[DFT (r2SCAN)] Ba2Sr3InAl5 [P-6m2]: volume = 31 Å³/atom
[DFT (r2SCAN)] Pt₅Ag₃ [Amm2], (001)-plane biaxial strain: +0.5%: volume = 16 Å³/atom
[DFT-PBEsol] FrFeF₆ [R3̄m]: volume = 18 Å³/atom
[DFT (r2SCAN)] Ac(OH)₂Cl [P2₁/m]: volume = 15 Å³/atom
[DFT (r2SCAN)] CrRh₆In₅ [Cmmm]: volume = 16 Å³/atom
[DFT (r2SCAN)] Fe₅RhIr₆ [Cmmm]: volume = 13 Å³/atom
[hybrid DFT (HSE06)] WRh₂Al [P4/mmm], (100)-plane biaxial strain: +2%: volume = 14 Å³/atom
[DFT (r2SCAN)] Sr₂Pd₃Sn₄Ge [P4̄m2]: volume = 24 Å³/atom
[DFT-PBEsol] Ga₃AlSb₄ [Amm2]: volume = 29 Å³/atom
[DFT (r2SCAN)] Y₃Mg₉Rh₂ [Immm]: volume = 23 Å³/atom
[rev-vdW-DF2] NbRe₂S₄Se₂ [P3m1]: volume = 20 Å³/atom
[DFT (r2SCAN)] VCo3 [P63/mmc]: volume = 11 Å³/atom [experiment: VCo3 (P6/mmm): volume = 11.21 Å³/atom (diffraction)]